NbNiS2 (space group P21/c, #14) | r²SCAN+rVV10 | colour CIELAB (L*) 69 | colour CIELAB (a*) 0.00 | colour CIELAB (b*) -1 | colour CIELAB (C*) 1
PRuSc2 (space group Amm2, #38) | r²SCAN | interband ε2 (3 eV) 14 | interband ε2 (5 eV) 8.1
ordered Ga0.25Al1.75O3 (3-2-12) (space group R-3, #148) | r²SCAN | surface energy 1.9 J/m2
Al4Hf2Y (space group I4/mmm, #139), (001) in-plane biaxial strain of -0.8% | MACE-MPA-0 (machine-learned potential) | energy relative to the unstrained cell 1.600 meV/atom | mean in-plane stress, positive in tension -1.647 GPa
C4OTi5 (001) (space group Immm, #71), d_slab = 7.6 Å | r²SCAN | mean distance to the nearest neighbour 2.053 Å | distance between the film's outermost nuclei 5.999 Å | shortest distance between two atoms 2.009 Å
O7Rb2Ru2Sr (space group I4/mmm, #139) | HSE | calculated least direct gap 1.75 eV
molybdenum borosilicide (space group I4/mcm, #140) | r²SCAN | calculated band gap 0.0 eV [expt.: band gap = 0 eV (a metal, no gap)]
CrN2Ti (space group Pm, #6), using the CrWN2 cell parameters | PBEsol+DMFT | calculated band gap 0.0 eV
Ga2AlN3 (space group P31m) | r²SCAN | lattice constant a 5.466 Å | lattice constant c 5.124 Å | density 5.221 g/cm³ | mean distance to the nearest neighbour 1.912 Å
CuAu-I-type IrMn (101), terminated by IrMn over IrMn | r²SCAN | surface energy 2.4 J/m2
ordered Ba0.5Sr0.5GaGe (space group P63/mmc, #194) | r²SCAN | volume 26 Å³/atom
BrCrTe (space group P3m1, #156) | r²SCAN+rVV10 | magnetic moment 1.0 μB/atom
O4TcTi (space group Pnc2, #30) | a test of r²SCAN's magnetic order (no splitting calculated) (remark: not an altermagnet) | mean altermagnetic splitting in HSE06 0.000 eV
C10H20O7 (space group P-1, #2) | r²SCAN+rVV10 shifted to the HSE06 gap | refractive index at 589 nm (at 22° from a) 1.59 | refractive index at 589 nm (at 26° from b) 1.61 | refractive index at 589 nm (at 32° from c) 1.62
CuGaSnZr (space group P-1, #2) | optB88-vdW | density of states within about 0.4 eV of the Fermi level 0.354 states/eV per atom
AsCs2H4O8P (space group C2, #5) | DD-r²SCANH | calculated band gap 8.8 eV
Br6CdHf (space group P-31c, #163) | r²SCAN+rVV10 | energy above hull 0.0 meV/atom | cohesive energy 3.49 eV/atom | density 5.20 g/cm³ | formation energy with spin-orbit coupling -1.371 eV/atom
Ga5P3Te2S (space group Pmm2) | r²SCAN | largest Pockels coefficient 3.18 pm/V | largest n3r 87.6 pm/V | largest n3r over the permittivity along the field 7.14 pm/V
P6Pd5PtSr4 (space group Immm, #71) | r²SCAN | interband ε2 (0.5 eV) 27 | interband ε2 (0.75 eV) 25 | interband ε2 (1 eV) 19 | interband ε2 (1.25 eV) 12 | interband ε2 (1.5 eV) 14 | interband ε2 (2 eV) 9.9
NiAs-type barium monoxide | r²SCAN | shear modulus 29.7 GPa | Young's modulus 78.7 GPa | Poisson ratio 0.32 | density 6.20 g/cm³ | hydrostatic bulk modulus 74.3 GPa | universal anisotropy index 0.82 [expt.: BaO (Fm-3m): shear modulus = 36.7 GPa, Poisson's ratio = 0.297 (isotropic average of measured elastic constants), density = 5.992 g/cm³, bulk modulus = 68.5 GPa]
CeKNO (space group R3m, #160) | r²SCAN shifted to the HSE06 gap | refractive index at 589 nm (across c) 2.51 | refractive index at 589 nm (along c) 2.08
Y3Sc3RuTe2 (space group P-62m) | r²SCAN | log moment slope with log volume 4.24 | hydrostatic bulk modulus 67.9 GPa
Na2Sc2Se6Ti (space group C2/m, #12) | r²SCAN | volume 24 Å³/atom
Cs2Zr(PO4)2 (space group P-3m1) | r²SCAN | shear modulus 20.8 GPa | Young's modulus 55.4 GPa | Poisson ratio 0.33 | density 3.73 g/cm³ | hydrostatic bulk modulus 50.6 GPa | universal anisotropy index 2.6
ordered MgSe0.5Te0.5 (space group P4/mmm, #123), sheared by +2.25% between the [100] and [001] axes | r²SCAN | lowest optical phonon at the zone centre (negative if imaginary) 31.11 cm⁻¹
NPaSn (space group P4/nmm, #129) | HSE | sizes of the largest moments within atomic spheres (Pa) 0.36 μB
CdHg2STe2 (space group Cmc21, #36), Cl at an interstitial site (Cl_i) | a hydrogen-like model (on r²SCAN+rVV10's band mass) (remark: a hydrogen-like estimate) | defect's donor level, below the conduction-band bottom 0.00 eV | defect's deepest level, from the nearer band edge 0.00 eV
CoCrNi (space group Imm2, #44) | r²SCAN | plasma frequency 2.88 eV | rms Fermi velocity 2.09 ×10⁵ m/s | resistivity times mean free path 13.7 ×10⁻¹⁶ Ω m² | lowest plasma frequency 2.36 eV | highest plasma frequency 3.28 eV | resistivity times mean free path along best axis 11.1 ×10⁻¹⁶ Ω m²
Ti(HPO3)2 (space group P-3) | r²SCAN+U+rVV10 shifted to the HSE06 gap | refractive index at 589 nm (across c) 1.89 | refractive index at 589 nm (along c) 1.79
AgAsCa (space group P63mc, #186) | r²SCAN0 | calculated smallest direct gap 1.584 eV
C9H12CuN4O6 (space group P-1) | r²SCAN+rVV10 | electron mass (at 2° from [011]) 44 m_e
N4Sr3W (space group Pmn21, #31), La dopant on a Sr site (La_Sr), 4b position, fractional coordinates 0.24, 0.33, 0.5 | r²SCAN with HSE06 band edges | unpaired electrons (charge +1) 0.00 | unpaired electrons (charge 0) 1